When VW (No. 129) is calculated with MACE-MPA-0 (machine-learned potential), the V/N is 14.9 Å^3/atom.
When LaScZnIn (No. 131) is calculated with PET-OMat-S (machine-learned potential), the V/N is 25.5 Å^3/atom.
When ordered LaSb0.5As0.5 (No. 166) is calculated with LDA, the V/N is 30.3 Å^3/atom.
Measurements on C6H3Cl3O (P21/c) find a volume of 13.76 Å³/atom (150 K, diffraction). When C6H3Cl3O (P21/c) is calculated with r2SCAN+rVV10, the V/N is 13.2 Å^3/atom.
In the lab, SnPbO3 (Fd-3m) shows a volume of 15.39 Å³/atom (diffraction). We ran r2SCAN on SnPbO3 (No. 146) and found that its V/N is 18.2 Å^3/atom.
When TaMo2 (Fd-3m) is calculated with PBEsol, the V/N is 16.6 Å^3/atom.
When LiAuH2 (No. 166) (-3% axial strain in the [11-20] direction) is calculated with vdW-DF2, the V/N is 12.0 Å^3/atom.
When Nb2Ni3S8 (No. 55) is calculated with r2SCAN, the V/N is 18.9 Å^3/atom.
We ran r2SCAN on Ca6Tl5Sn (Cmmm) and found that its V/N is 28.7 Å^3/atom.
We ran r2SCAN+U on Tl2UCl6 (No. 14) and found that its V/N is 33.2 Å^3/atom.
We ran r2SCAN on SrAu4S3 (No. 11) and found that its V/N is 23.6 Å^3/atom.
We ran PET-OMAD-S (machine-learned potential) on Sn4CdSe2Te3 (R3m) and found that its V/N is 28.2 Å^3/atom.
We ran r2SCAN on Na3TiIr3S8 (No. 166) and found that its V/N is 19.0 Å^3/atom.
We ran PBEsol on YAgSe2 (C2/m) (+3% biaxial strain in the (100) plane) and found that its V/N is 25.7 Å^3/atom.
We ran PBEsol on Ti4CN3 (No. 65) (-0.8% axial strain in the [010] direction) and found that its V/N is 9.4 Å^3/atom.
As measured, TaS2 (Fmm2) has a volume of 35.06 Å³/atom (diffraction). When 4Hb-tantalum disulfide is calculated with r2SCAN+D3(BJ), the V/N is 19.2 Å^3/atom.
We ran r2SCAN on Y2Mn3Se3Br6 (No. 161) and found that its V/N is 32.6 Å^3/atom.
When BaV4O9 (P2/c) is measured, the volume is 11.71 Å³/atom (200 K, diffraction). When BaV4O9 (No. 85) is calculated with r2SCAN+U, the V/N is 14.7 Å^3/atom.